Heat capacity at 300 K, by material and method

NdSbTe (P4/nmm): calculated: PBEsol, quasi-harmonic to first order, at constant pressure, with the electrons' part, if any 75 J/(K mol NdSbTe) | expt.: 74.01 J/(mol K) (heat capacity, tetragonal ZrSiS-type, single crystal, 295 K, relaxation calorimetry)
gamma-CuI (F-43m): calculated: PET-OMAD-S (machine-learned potential) 49.28 J/(K mol CuI); DFT (PBEsol) 49.3 J/(K mol CuI); DFT-LDA 49 J/(K mol CuI) | expt.: 52.6 J/(mol K) (heat capacity, sphalerite); 54.1 J/(mol K) (heat capacity, 298 K)
B2 AuZn: calculated: PBEsol, quasi-harmonic to first order, at constant pressure 52.8 J/(K mol AuZn); DFT (PBEsol) 52.22 J/(K mol AuZn); PET-OMAD-S (machine-learned potential) 52.08 J/(K mol AuZn) | expt.: 52.6 J/(mol K) (heat capacity, 298 K)
Mg3N2 (Ia-3): calculated: r2SCAN meta-GGA 94 J/(K mol Mg3N2) | expt.: 105 J/(mol K) (heat capacity, 298 K); 25 cal/(mol K) (heat capacity, 298.15 K)
layered LiCoO2: calculated: a learned potential, quasi-harmonic to first order, at constant pressure, on a structure that the potential relaxed and DFT didn't 70.8 J/(K mol LiCoO2); PET-OMAD, quasi-harmonic to first order, at constant pressure (on a structure that the potential relaxed and DFT didn't), by a learned potential 74.4 J/(K mol LiCoO2); DFT (PBEsol) 72.84 J/(K mol LiCoO2) | expt.: 71.56 J/(mol K) (heat capacity, 298.15 K, adiabatic calorimetry)
BIBO (BiB3O6): calculated: DFT (PBEsol) 145 J/(K mol BiB3O6); r2SCAN meta-GGA 142.8 J/(K mol BiB3O6) | expt.: 169 J/(mol K) (heat capacity, 323 K)
rhombohedral perovskite LaAlO3: calculated: r2SCAN meta-GGA 95.5 J/(K mol LaAlO3) | expt.: 185.29 J/(mol K) for La2Al2O6 (heat capacity, 298 K)
C40 VSi2: calculated: PET-OMAD-S (machine-learned potential) 63.42 J/(K mol VSi2); DFT (PBEsol) 63.9 J/(K mol VSi2) | expt.: 15.379 cal/(mol K) (heat capacity, 298 K); 63.45 J/(mol K) (heat capacity, 298.15 K)
SrHfO3 (Pnma): calculated: a learned potential, quasi-harmonic to first order, at constant pressure, on a structure that the potential relaxed and DFT didn't 103 J/(K mol SrHfO3) | expt.: 103.9 J/(mol K) (heat capacity, 300 K)
cadmoselite (CdSe): calculated: PET-OMAD-S (machine-learned potential) 48.24 J/(K mol CdSe); r2SCAN meta-GGA 48.24 J/(K mol CdSe); DFT (PBEsol) 48.18 J/(K mol CdSe) | expt.: 48.8 J/(mol K) (heat capacity, wurtzite, 298 K); 49.6 J/(mol K) (heat capacity, wurtzite, 298 K)
LBO (LiB3O5): calculated: r2SCAN, quasi-harmonic to first order, at constant pressure, with the electrons' part, if any 117.9 J/(K mol LiB3O5) | expt.: 126.5 J/(mol K) (heat capacity, single crystal, 298 K)
MgB4 (Pnma): calculated: PBEsol, quasi-harmonic to first order, at constant pressure, with the electrons' part, if any 70.5 J/(K mol MgB4); r2SCAN meta-GGA 69.5 J/(K mol MgB4); first-order quasi-harmonic phonons in HSE06 (with r2SCAN's k-mesh correction) 68.5 J/(K mol MgB4) | expt.: 70.17 J/(mol K) (heat capacity, 298 K); 70.3 J/(mol K) (heat capacity, 298 K); 16.78 cal/(mol K) (heat capacity, 293 K)